DFT results

Compound  Symmetry  Case  Method  Remark  Atomic volume [Å^3/atom]  experiment
AlB2-type niobium diboride  P6/mmm  -  AM05  -  9.1  -
MnFeSi  Pnma  -  r2SCAN  -  12.2  -
MnTiN2  Pna21  -  HSE06  -  12.4  -
Sc2SbSe  R-3m  -  r2SCAN  -  22.8  -
AgRhF6  P-1  -  r2SCAN  -  13.4  -
CaY4  I4/m  -  rev-vdW-DF2  -  32.9  -
Y2ScZn6Al6  Fmmm  -1.2% uniaxial strain along [001]  PET-OMat-S (machine-learned potential)  -  18.1  -
C2Cl4F2  Pnma  -  r²SCAN+D4  -  20.9  -
Eu3Bi2S4F4  I4/mmm  -  r²SCAN+rVV10  -  20.1  -
Pd5Pt7  C2/m  -  r2SCAN  -  15.2  -
Au2Sn  I4/mmm  -  AM05  -  19.2  -
Ru3As2  P-3m1  -  PET-OMAD-S (machine-learned potential)  -  15.0  -
Sc4Bi3Te  Cmmm  -  PET-MAD-S 1.6 (machine-learned potential)  -  26.9  -
Nb5Mo4Cu  P4/mmm  -  r2SCAN  -  16.4  -
Sc4CoPd2Zn  R-3m  -  PBEsol  -  16.9  -
Au2Cl3  Fdd2  -  r²SCAN+rVV10  -  24.0  -
C6H8B2O4  P-1  -  r²SCAN+rVV10  -  8.6  volume 9.30 Å³/atom (293 K, diffraction)
Hg4ZnTe5  R-3m  -  r2SCAN  -  27.4  -
Ga3AlBSb5  R3m  +3% (0001) biaxial strain  r²SCAN+SOC  -  28.1  -
ScNiCu  Imma  -  PBEsol  -  13.8  -
YRh2B2C  I4/mmm  at p = 5 GPa  PBEsol  -  11.8  -
YRhH6  R-3m  -  SevenNet-0 (machine-learned potential)  -  8.9  -
MgCuSSe  R3m  -  SevenNet-0 (machine-learned potential)  -  22.2  -
Ge2SiC  Pmm2  -1.5% (001) biaxial strain  optPBE-vdW  doubtful: the k-mesh, or the interpolation on it, may be too coarse  16.2  -